Within r²SCAN, CsCl-type LaCd in Pm-3m, no. 221 is found to have a volume of 30.4 Å³ per atom. In experiments on LaCd (Pm-3m), the volume is 29.66 Å³/atom (diffraction).

SnGeSe2 in C2/m, no. 12 was studied in GGA-PBEsol, where its volume equals 23.7 Å³ per atom.